- K2PtCl6 (K2PtCl6 type, Fm-3m, 36 atoms per cell, X-ray diffraction): volume of the unit cell (lab-measured) 910.2 Å³
- Yb3Co4Ge13 (Y3Co4Ge13 type, Pm-3n, 40 atoms per cell): volume of the unit cell (lab-measured) 664.2 Å³
- NdTe3 (Cmcm, 16 atoms per cell, diffraction): volume of the unit cell (lab-measured) 490.3 Å³
- Dy4CrGa12 (Im-3m, Z = 2, single crystal, single-crystal X-ray diffraction): volume of the unit cell (lab-measured) 629.9 Å³
- Eu2PI (anti-NaFeO2 type, R-3m, hexagonal axes, 12 atoms per cell): volume of the unit cell (lab-measured) 395.7 Å³
- BaMgF4 (Cmc21, 24 atoms per cell, 100 K, diffraction): volume of the unit cell (lab-measured) 346.6 Å³
- Ho2O3 (Ia-3, 80 atoms per cell, diffraction): volume of the unit cell (lab-measured) 1191 Å³
- SrSb2O6 (P-31m, Z = 1, 294 K, diffraction): volume of the unit cell (lab-measured) 129.2 Å³
- CuSe2 (Pnnm, Z = 2, diffraction): volume of the unit cell (lab-measured) 116.6 Å³
- CsNiF3 (hexagonal, P63/mmc, 10 atoms per cell, 298 K): volume of the unit cell (lab-measured) 176 Å³
- Na2AgSb (Cmcm, 16 atoms per cell): volume of the unit cell (lab-measured) 423.9 Å³
- CsNdNb2O7 (n=2 Dion-Jacobson layered perovskite, polar orthorhombic P21am, Pmc21, Z = 2, 300 K, P21am setting, synchrotron powder XRD): volume of the unit cell (lab-measured) 332.7 Å³
- Zn8Au5 (I-43m, 52 atoms per cell, diffraction): volume of the unit cell (lab-measured) 796.6 Å³
- C10H8Cl2O3 (Cc, Z = 4, 294 K, diffraction): volume of the unit cell (lab-measured) 1051 Å³
- CePd2Si2 (ThCr2Si2 type, I4/mmm, Z = 2, powder diffraction): volume of the unit cell (lab-measured) 177.5 Å³
- MnSb2O6 (chiral trigonal, P321, 27 atoms per cell, 300 K, powder diffraction): volume of the unit cell (lab-measured) 316.9 Å³
- BaCu8As4 (I4/m, 26 atoms per cell): volume of the unit cell (lab-measured) 433.8 Å³
- CsC2O4NH6S2 (P21/c, Z = 4, diffraction): volume of the unit cell (lab-measured) 832.4 Å³
- LaP (cubic, Fm-3m, 8 atoms per cell): volume of the unit cell (lab-measured) 218.2 Å³
- C9H8NO2 (P-1, 40 atoms per cell, 293 K, diffraction): volume of the unit cell (lab-measured) 396.7 Å³
- Yb2S3 (R-3c, hexagonal axes, 30 atoms per cell, 293 K, Guinier X-ray powder diffraction): volume of the unit cell (lab-measured) 718.1 Å³
- Ba2YTaO6 (Fm-3m, Z = 4, diffraction): volume of the unit cell (lab-measured) 600.2 Å³
- CoGe1.5Se1.5 (alloy, rhombohedral, R-3, hexagonal axes, 96 atoms per cell, hexagonal setting): volume of the unit cell (lab-measured) 1717 Å³
- Fe3O4 (Fd-3m, Z = 8, diffraction): volume of the unit cell (lab-measured) 592 Å³